Computed values

We ran GFN1-xTB (tight binding) on SiGe (P3m1) (at 1.5 GPa) and found that its lowest ω_opt(Γ) (< 0 if imaginary) is 47.85 cm^-1.

We ran r2SCAN+D3(BJ) on HfZr2S2Se4 (P3m1) (+1.5% biaxial strain in the (0001) plane) and found that its lowest ω_opt(Γ) (< 0 if imaginary) is 19.60 cm^-1.

When O3 Ra1 Ti1 (Pm-3m) (in the unit cell of RaHfO3) is calculated with DFT (LDA), the lowest ω_opt(Γ) (< 0 if imaginary) is -387.8 cm^-1, the one-third of the trace of the high-frequency dielectric tensor is 7.361, the polarization-averaged long-wavelength refractive index is 2.713 and the birefringence n_∥ − n_⊥ relative to the optic axis is 0.000.

When MgHg6Te7 (R3m) (-0.8% uniaxial strain along [0001]) is calculated with DFT-PBEsol, the lowest ω_opt(Γ) (< 0 if imaginary) is 12.75 cm^-1.

When Hf1 Pt3 Se10 Sn1 (P3m1) (under an applied pressure of 1.5 GPa) is calculated with r2SCAN+D3(BJ), the lowest ω_opt(Γ) (< 0 if imaginary) is 18.81 cm^-1.

When Ba2 Lu2 O5 (P4/mmm) (+3% equibiaxial strain in (001)) is calculated with DFT-PBEsol, the lowest ω_opt(Γ) (< 0 if imaginary) is -33.57 cm^-1, the one-third of the trace of the high-frequency dielectric tensor is 4.441, the polarization-averaged long-wavelength refractive index is 2.107 and the birefringence n_∥ − n_⊥ relative to the optic axis is 0.042.

We ran DFT-r2SCAN on Ca4 O1 S3 (Pmn2_1) (applied [100]–[010] shear of +3.6%) and found that its lowest ω_opt(Γ) (< 0 if imaginary) is 44.13 cm^-1.

When Hf3 Nb5 Ru4 (I4/mmm) is calculated with SevenNet-l3i5 (machine-learned potential), the lowest ω_opt(Γ) (< 0 if imaginary) is -34.86 cm^-1.

When Si1 Ti1 Zr1 (I4/mmm) is calculated with DFT-HSE06, the lowest ω_opt(Γ) (< 0 if imaginary) is 145.4 cm^-1.

We ran DFT-PBEsol on Br2 K1 Li1 (Cmcm) and found that its lowest ω_opt(Γ) (< 0 if imaginary) is -29.19 cm^-1.

We ran DFT-PBEsol on WCr2 (Fd-3m) and found that its lowest ω_opt(Γ) (< 0 if imaginary) is 94.96 cm^-1.

When Hf3 O8 Si1 (I-42m) (in the unit cell of Hf3GeO8) is calculated with DFT-r2SCAN, the lowest ω_opt(Γ) (< 0 if imaginary) is 84.54 cm^-1.

We ran PET-OMat-S (machine-learned potential) on C2 Cr1 Mo1 Ta1 V1 (P4mm) (uniaxial strain ∥ [110]: +2%) and found that its lowest ω_opt(Γ) (< 0 if imaginary) is 132.2 cm^-1.

We ran PET-OMat-S (machine-learned potential) on costibite cobalt antimony sulfide and found that its lowest ω_opt(Γ) (< 0 if imaginary) is 110.5 cm^-1.

We ran rev-vdW-DF2 on Bi1 Na2 O4 Y1 (P2/m) and found that its lowest ω_opt(Γ) (< 0 if imaginary) is 73.11 cm^-1.

We ran DFT-PBEsol on Sc2HfTaO (P4/mmm) and found that its lowest ω_opt(Γ) (< 0 if imaginary) is 106.3 cm^-1.

When Cu4SnSb10 (R3m) is calculated with DFT-PBEsol, the lowest ω_opt(Γ) (< 0 if imaginary) is 20.98 cm^-1.

When BaBi2S4 (R-3m) is calculated with rVV10, the lowest ω_opt(Γ) (< 0 if imaginary) is 27.01 cm^-1.

When N1 Ti2 Zn1 (P6_3/mmc) (uniaxial strain ∥ [1-100]: -2.4%) is calculated with DFT-PBEsol, the lowest ω_opt(Γ) (< 0 if imaginary) is 81.76 cm^-1.

We ran DFT-r2SCAN on HP-bismuth(III) oxide (-0.8% equibiaxial strain in (10-10)) and found that its lowest ω_opt(Γ) (< 0 if imaginary) is 26.08 cm^-1, its one-third of the trace of the high-frequency dielectric tensor is 6.476 and its polarization-averaged long-wavelength refractive index is 2.545. In experiments on unstrained Bi2O3 (monoclinic, P21/c), the refractive index is 2.45 (at 589 nm, only one index listed).

We ran DFT-PBEsol on alpha-lithium iodate (+0.8% equibiaxial strain in (0001)) and found that its lowest ω_opt(Γ) (< 0 if imaginary) is 106.2 cm^-1, its average κ_L at 300 K is 2.217 W/m-K, its phonon thermal conductivity perpendicular to the c-axis at 300 K is 2.126 W/m-K, its phonon thermal conductivity along the c-axis at 300 K is 2.401 W/m-K and its κ_l,avg (300 K, no isotope scattering) is 2.221 W/m-K. When unstrained LiIO3 (P63) is measured, the thermal conductivity is 0.65 W/(m K) (along c, 298 K). When unstrained LiIO3 (α, P63) is measured, the thermal conductivity is 1.27 W/(m K) (single crystal, in the basal plane).

We ran DFT-r2SCAN on Cs2Li2TiTe4 (C222) and found that its lowest ω_opt(Γ) (< 0 if imaginary) is 25.46 cm^-1, its one-third of the trace of the high-frequency dielectric tensor is 4.592 and its polarization-averaged long-wavelength refractive index is 2.143.

We ran vdW-DF3-opt1 on Cu1 Ge1 Zn1 (F-43m) and found that its lowest ω_opt(Γ) (< 0 if imaginary) is 146.0 cm^-1.

We ran DFT-r2SCAN on Ag2 O2 Pd1 (Immm) and found that its lowest ω_opt(Γ) (< 0 if imaginary) is 34.14 cm^-1.

We ran PBEsol+D3(BJ) on chalcopyrite MgGeSb2 (under an applied pressure of 1.5 GPa) and found that its lowest ω_opt(Γ) (< 0 if imaginary) is 23.65 cm^-1.

We ran DFT-PBEsol on Ga2Te3 (I41md) (+0.75% biaxial strain in the (001) plane) and found that its lowest ω_opt(Γ) (< 0 if imaginary) is 26.14 cm^-1.

When Ca3 Mg1 O4 (Cmmm) (uniaxial strain ∥ [001]: +1.6%) is calculated with DFT-r2SCAN, the lowest ω_opt(Γ) (< 0 if imaginary) is 107.0 cm^-1, the one-third of the trace of the high-frequency dielectric tensor is 3.477 and the polarization-averaged long-wavelength refractive index is 1.865.

We ran HSE06+D3(BJ) on vanadium disulfide (VS2) (R-3m) (under biaxial strain of +1.6% in the (0001) plane, other dimensions fixed) and found that its lowest ω_opt(Γ) (< 0 if imaginary) is 232.9 cm^-1.

We ran DFT-r2SCAN on Au1 Cu1 In4 Sc6 (I4/mmm) (under biaxial strain of +3% in the (001) plane, other dimensions fixed) and found that its lowest ω_opt(Γ) (< 0 if imaginary) is -45.67 cm^-1.

When Co1 Ga1 Mn2 (F-43m) (+2.4% equibiaxial strain in (001)) is calculated with DFT-PBEsol (remark: doubtful), the lowest ω_opt(Γ) (< 0 if imaginary) is 206.8 cm^-1.

When Al2 Ba1 O6 Zr1 (R32) is calculated with SevenNet-l3i5 (machine-learned potential), the lowest ω_opt(Γ) (< 0 if imaginary) is -228.9 cm^-1.

When Ag1 Ga2 Mg6 (P-62m) is calculated with DFT-PBEsol, the lowest ω_opt(Γ) (< 0 if imaginary) is 57.30 cm^-1.